Formula	Space group	Functional	Energy of the unoccupied 4f level above the Fermi level [eV]	Lanthanide valence in the Hubbard-I approximation
La3SmAl2	P21/m	the Hubbard-I limit (on PBEsol, with multiplets scaled to measurement)	0.55	3